DFT results

AuGeSb [P213] by DFT-HSE06 → lowest optical phonon at the zone centre (negative if imaginary) 56.67 cm⁻¹
Sc2Ru3Ga3 [Pmmm] by DFT-r2SCAN → interband ε2 (0.5 eV) 87, interband ε2 (0.75 eV) 51, interband ε2 (1 eV) 31, interband ε2 (1.25 eV) 26, interband ε2 (1.5 eV) 22, interband ε2 (2 eV) 21
BaCaTi2O6 [No. 38], -1.5% (010) biaxial strain by DFT-PBEsol → electron effective mass 0.62 m_e
4H-carborundum [No. 186] by DFT-HSE06 → calculated band gap 3.1 eV [measured: band gap = 3.2 eV (4H, scanning tunnelling spectroscopy)]
KNa2PtO2 [No. 58] by DFT-r2SCAN → electron mass (along a) 19 m_e, electron mass (along b) 20 m_e, electron mass (along c) 48 m_e
KTlCl2(11-20) surface [No. 160], 6.5 Å slab by DFT-HSE06 → mean distance to the nearest neighbour 2.978 Å, distance between the film's outermost nuclei 4.699 Å, shortest distance between two atoms 2.855 Å
Cr2Si [No. 139] by DFT-r2SCAN → density 6.24 g/cm³, energy above competing phases 130 meV/atom, cohesive energy 3.95 eV/atom, states at Fermi level 1.03 per eV per atom
tetragonal SrHfO3 [I4/mcm], +1.5% biaxial strain in the (100) plane by DFT-r2SCAN → lowest optical phonon at the zone centre (negative if imaginary) -66.36 cm⁻¹, mean electronic relative permittivity 4.083, long-wavelength refractive index (mean over directions) 2.021
CeRh6Ge4 [No. 187] by DFT-r2SCAN → mean Bader basin volume (Ce) 19.1 Å³, mean Bader basin volume (Rh) 16.6 Å³, mean Bader basin volume (Ge) 13.2 Å³
PtGaCrO6 [P42nm], (110) surface, ending in 3 O over Pt2Ga2Cr2O6 by DFT-r2SCAN → tensile surface stress averaged over directions 1.7 N/m
NiGaSi [No. 129] by DFT-r2SCAN → mean Bader basin volume (Ni) 14.0 Å³, mean Bader basin volume (Ga) 14.3 Å³, mean Bader basin volume (Si) 13.1 Å³
WO3 [Cmcm] by DFT-r2SCAN → hole mass (along c) 1.5 m_e, hole mass (along b) 1.7 m_e, hole mass (along a) 1.9 m_e
Cs2SnI2Br4 [No. 139] by r2SCAN+rVV10 shifted to the HSE06 gap → calculated onset above band gap 0.49 eV, onset of direct absorption at 10 per μm 2.98 eV, direct absorption at 589 nm 1.8 per μm, efficiency of an ideal solar cell 0.5 μm thick by direct absorption 15.9 %
MgZnSe2 [Cm], neutral O interstitial, 24-atom cell, from the pure elements by DFT-r2SCAN → formation energy -0.6 eV
RbGdO2 [No. 166] by DFT-r2SCAN → formation energy -2.9 eV/atom
Ca4SrTe5 [No. 166] by DFT-r2SCAN → calculated smallest direct gap 2.931 eV
Ti4Fe3Rh [No. 123] by DFT-r2SCAN → formation energy -0.4 eV/atom
Ti4CuZn3 [No. 123] by DFT-r2SCAN (remark: metallic, and in good metals electrons carry most of the heat) → bulk over shear modulus 1.87, longitudinal sound speed 5.75 km/s, transverse sound speed 3.22 km/s, mean sound speed 3.58 km/s, Debye temperature 431 K, minimum lattice thermal conductivity 1.1 W/(m K)
AgCd2InS4 [No. 121] by r2SCAN+rVV10 → bulk modulus 63 GPa
CoMnO4 [No. 2] by r2SCAN+U → volume 9 Å³/atom
La3Sn2 [No. 127] by DFT-r2SCAN → net spin moment (with spin-orbit coupling) 0.88 μB per formula unit
Cu2PSe4 [No. 121] by DFT-r2SCAN → elastic constant (C11) 48.2 GPa, elastic constant (C12) 31.6 GPa, elastic constant (C13) 40.4 GPa, elastic constant (C33) 59.7 GPa, elastic constant (C44) 22.4 GPa, elastic constant (C66) 20.7 GPa
Zn7Be24SiTe32 [No. 215] by r2SCANh → volume 24 Å³/atom
Ima2 Sr2In2O5(100) on C2/m Al2O3(100) by r2SCAN+rVV10 with HSE06 band edges → valence offset (film less substrate) 1.27 eV, conduction offset (film less substrate) -3.07 eV
BiZrO4 [P-1], at 600 K by DFT-r2SCAN → median free path (heat carriers) 8.7 nm, median speed (heat carriers) 2.4 km/s, median lifetime (heat carriers) 3.3 ps
SrIr2GeAs [I4mm] by DFT-r2SCAN → absorption of a small sphere in water (400 to 700 nm) 18 μm²/μm³, absorption of a small sphere in water (700 to 1350 nm) 6.0 μm²/μm³
CuAsSe [No. 164] by RPA@r2SCAN → formation energy -0.1 eV/atom
chalcopyrite AgAlSe2 [I-42d], -1% uniaxial strain along [001] by DFT-HSE06 → lowest optical phonon at the zone centre (negative if imaginary) 32.67 cm⁻¹
Rb4PuF10 [No. 12] by r2SCAN+U → nearest neighbours (F–F) 2.00 Å, nearest neighbours (Pu–F) 2.17 Å, nearest neighbours (Rb–F) 2.73 Å
CaZrPb2O6 [No. 99] by DFT-PBEsol (remark: without LO-TO splitting) → highest zone-center phonon 713 cm-1
CuTi2S4 [R-3m] by DFT-r2SCAN → mean Bader basin volume (Cu) 12.8 Å³, mean Bader basin volume (Ti) 9.2 Å³, mean Bader basin volume (S) 23.0 Å³
La2Rh3PtSn4 [P-4m2], 119Sn Mössbauer spectrum by DFT-r2SCAN → mean isomer shift against CaSnO3 or SnO2 1.65 mm/s